Calculated properties

At the r2SCAN with HSE06 band edges level, Ba vacancy in BaTa2V2O11 (space group R-3m) (in the growth that favours it most) (remark: By its imaginary polar vibration the perfect crystal would distort at 0 K, and these numbers are for the undistorted form) shows a formation energy with Fermi level at valence band top (charge +1) of 2.35 eV and a formation energy with Fermi level at valence band top (charge -2) of 5.68 eV.
According to r2SCAN+rVV10, C5H12CuN2O4 (space group P-1, triclinic) has a mean Bader basin volume (N) of 7.0 Å³, a mean Bader basin volume (H) of 6.0 Å³, a mean Bader basin volume (Cu) of 11.4 Å³, a mean Bader basin volume (C) of 8.0 Å³ and a mean Bader basin volume (O) of 14.3 Å³.
At the PBEsol+U level, ZnO (zinc monoxide) (-3% biaxial strain in the (10-10) plane) shows a volume of 10.3 Å³/atom. Experimentally, unstrained ZnO (P63mc) has a volume of 11.90 Å³/atom (298 K, diffraction).
At the MACE-MPA-0 (machine-learned potential) level, MgY3O (space group Pm-3m) shows a volume of 22.8 Å³/atom.
According to DFT-r2SCAN, Y7Fe2Te2 (space group Imm2, orthorhombic) has a calculated band gap with spin-orbit coupling of 0.00 eV.
At the r2SCAN+rVV10 level, NaTlBeF4 (space group P2_1/m, monoclinic) shows a mean Bader charge (Na) of 0.90 e, a mean Bader charge (Tl) of 0.89 e, a mean Bader charge (Be) of 1.77 e and a mean Bader charge (F) of -0.89 e.
According to r2SCAN+rVV10 shifted to the HSE06 gap, C13H10N2O (space group P2_1, monoclinic) has a refractive index at 589 nm (at 28° from a) of 1.60, a refractive index at 589 nm (at 31° from c) of 2.09 and a refractive index at 589 nm (along b) of 2.39.
According to DFT-r2SCAN, CrBe12 (space group I4/mmm, tetragonal) has a magnetisation of 0.21 T and a spin polarisation at Fermi level of -6 %. Experiment gives it a saturation moment per atom of 0.023 μB (Mn12Th type).
At the r2SCAN+D3(BJ) level, Ba2ZnO3 (space group C2/c, monoclinic) (remark: doubtful: it includes the strain energy of another functional's geometry) shows a formation energy of -2.50 eV/atom.
According to r2SCAN+U ΔSCF, scaled to measurement, Y2BeAl2O7 (space group P-42_1m, tetragonal) has an estimated energy of Ce³⁺'s lowest 4f-5d absorption of 3.16 eV.
At the r2SCAN+rVV10 level, ScSb (100) deposited on B6P (10-11) (remark: this method failed a lab check: work of separation) shows a work of separation of 1.46 J/m².
At the DFT-r2SCAN level, Ti2ON2 (space group P1, triclinic) shows a calculated least direct gap of 1.27 eV.
At the DFT-r2SCAN level, CsSiB3O7 (space group Pna2_1, orthorhombic) shows a distance to the next valence band of 0.00 eV.
According to a fit to the RPA's screening (on r2SCAN's bands), KScSiO4 (space group Pnma, orthorhombic) has an inverse range of the screening of 1.41 Å⁻¹.
According to r2SCAN+U, Ce3CI5 (space group P-1) has a volume of 38.3 Å³/atom.
According to BEEF-vdW, B2PSb (space group R3m, rhombohedral) has a lowest optical phonon at the zone centre (negative if imaginary) of 82.99 cm⁻¹.
According to DFT-r2SCAN, the (101) surface of Cu2GaS3 (space group Cc) has a surface energy of 0.58 J/m2.
At the r2SCAN+rVV10 shifted to the HSE06 gap level, KAgTeCl6 (space group P312, trigonal) shows an onset of direct absorption at 1 per μm of 3.74 eV, a calculated onset above band gap of 0.08 eV, an onset of direct absorption at 10 per μm of 3.97 eV, a direct absorption at 589 nm of 0.00 per μm and an efficiency of an ideal solar cell 0.5 μm thick by direct absorption of 0.5 %.
According to DFT-r2SCAN, Ca2Ag3ZnAl4 (space group P-4m2, tetragonal) has a mean Bader charge (Ca) of 1.41 e, a mean Bader charge (Ag) of -1.87 e, a mean Bader charge (Zn) of -0.80 e and a mean Bader charge (Al) of 0.90 e.
According to DFT-r2SCAN, LiCm2HO3 (space group Immm, orthorhombic) has an electrons per atom (filled shells, Cm 6d) of 1.3, a band centre from the valence band top (filled shells, Cm 6d) of -3.23 eV, an electrons per atom (filled shells, Cm 5f) of 7.1, a band centre from the valence band top (filled shells, Cm 5f) of -1.41 eV, an electrons per atom (filled shells, O 2p) of 4.9 and a band centre from the valence band top (filled shells, O 2p) of -2.77 eV.
According to r2SCAN+rVV10 shifted to the HSE06 gap, allochalcoselite (PbCu6O2(SeO3)2Cl5) has a refractive index at 589 nm (along b) of 2.03, a refractive index at 589 nm (at 45° from a) of 2.13 and a refractive index at 589 nm (at 16° from c) of 2.25.
According to PBEsol+DMFT, KLaTi2O6 (space group C2/m, monoclinic) has a largest lasting moment of a d shell in the paramagnet of 0.013 μB and a largest instantaneous moment of a d shell of 1.201 μB.
According to DFT-r2SCAN, Pb2In(PO4)(P2O7) (space group P2_1/c, monoclinic) has an elastic constant (C46) of 2.9 GPa.
At the r2SCAN with HSE06 band edges level, Zr on Ti's site in Sr4Zr3TiO12 (space group P-1) (in the growth that favours it most) (remark: further charges may be stable; Its formation energy is below zero at every Fermi level, so either the crystal takes up this defect in bulk, or a competing phase that would limit it isn't listed) shows a formation energy with Fermi level at valence band top (charge 0) of -0.26 eV.
According to PBEsol+DMFT, MgCuO2 (space group Cmme, orthorhombic) (+3% uniaxial strain along [010]) has a largest lasting moment of a d shell in the paramagnet of 0.885 μB and a largest instantaneous moment of a d shell of 0.946 μB.
According to r2SCAN+rVV10, Ni2RhTe6 (space group P-31m, trigonal) has a formation energy of -0.32 eV/atom.
According to DFT-r2SCAN, Ru3IrO8 (space group Immm, orthorhombic) has a rms displacement along one axis at 0 K (Ru) of 0.028 Å, a rms displacement along one axis at 0 K (Ir) of 0.023 Å and a rms displacement along one axis at 0 K (O) of 0.049 Å.
According to DFT-r2SCAN, Bi2V3S6 (space group P63/mcm) has an electrons per atom (filled shells, Bi 6s) of 1.9, a band centre from the Fermi level (filled shells, Bi 6s) of -10.94 eV, an electrons per atom (filled shells, Bi 6p) of 2.7, a band centre from the Fermi level (filled shells, Bi 6p) of -2.97 eV, an electrons per atom (filled shells, V 3d) of 3.9 and a band centre from the Fermi level (filled shells, V 3d) of -2.48 eV.
According to r2SCAN+rVV10, a neutral vacancy on the indium sublattice in Ba4In2Te2S5 (space group P4/mbm, tetragonal) (In-rich) has a unrelaxed formation energy of 4.98 eV and a change of net moment of 1 μB.
At the HSE06+SOC level, SnNb3S6 (space group P6_322, hexagonal) shows a undoped Seebeck coefficient with scattering by density of states (600 K) of 4 μV/K and a undoped Seebeck coefficient with scattering by density of states (900 K) of 1 μV/K.
At the r2SCAN+rVV10 level, Y6BiSb2Te3 (space group C2/m, monoclinic) shows a width of hyperbolic range of 0.00 eV and a mean interband ε2 from 800 to 2500 nm of 2.0.
At the DFT-HSE06 level, RbAgOsCl6 (space group P1, triclinic) shows a calculated least direct gap of 1.45 eV.